Calculated properties

MgMn2Hg2Te5 [Imm2] / r²SCAN50 (remark: not the ground state) / calculated VBM–CBM gap 3.4 eV
V3Sb(PO4)6 [P1] / DFT (r2SCAN) / bulk modulus K 62 GPa
zinc telluride [P6_422], +2.25% uniaxial strain along [0001], other dimensions held / DFT (LDA) / min. optical phonon freq. at Γ (imag. as negative) 37.18 cm⁻¹
rock-salt SmS [Fm-3m], 4f electrons in the valence / DFT-PBE / bulk modulus K 55 GPa; vs experimental value: bulk modulus = 47.6 GPa
Sr2Zn2O2SeS [P3m1], N_S defect / r²SCAN with HSE06 band edges (remark: further charges may be stable) / number of unpaired electrons (q = 0) 1 / number of unpaired electrons (q = -1) 0.00
TaWFe4 [P-3m1] / MACE-MPA-0 (machine-learned potential) / E_f -0.1 eV/atom
RbGaSn [P6_3/mmc] / the relaxation of a second structure type (r²SCAN+rVV10) / DFT energy gap shift ΔEg on adopting the C1_b (half-Heusler) structure -0.18 eV / volume change on transformation to the half-Heusler structure -9.0 %
Cr2TiTa2C5 [R3m] / DFT-PBEsol / V/N 10 Å³ per atom
Mg4Zn2In5 [P2/m] / DFT (r2SCAN) / EFG Vzz (Zn) 3.81 ×10²¹ V/m² / asymmetry parameter η of the Zn EFG tensor 0.77 / modulus of the zinc nuclear quadrupole coupling e²Qq/h 11.2 MHz / highest nuclear quadrupole resonance frequency of zinc 3.08 MHz
Ca2LaBiN [P4/mmm] / r²SCAN+rVV10 / volume-specific absorption cross-section σ_abs/V of a small sphere in H₂O (400–700 nm) 7.1 μm²/μm³ / volume-specific absorption cross-section σ_abs/V of a small sphere in H₂O (700–1350 nm) 17 μm²/μm³
Ba3ZnTiWO9 [P6_3mc] / DFT (r2SCAN) / band center of the strongest IR absorption 652 cm⁻¹ / maximum IR mode intensity 3613 km/mol / total integrated IR intensity 13986 km/mol / max. polar LO freq. 827 cm⁻¹
K2GeAs2 [Ibam], K_i defect, in the growth that favours it most / r²SCAN+rVV10 with HSE06 band edges / formation energy at the VBM for charge state +1 0.26 eV / formation energy at the VBM for charge state 0 1.67 eV